crystal; symmetry; method; computed smallest direct gap [eV]; measured
PbSnO3; P4mm, No. 99; GW (G0W0@PBEsol); 3.485; PbSnO3 (Fd-3m): band gap 2.8 eV (powder, UV-vis diffuse reflectance)
3R-MoSSe; R3m; HSE06@PBE; 2.227; -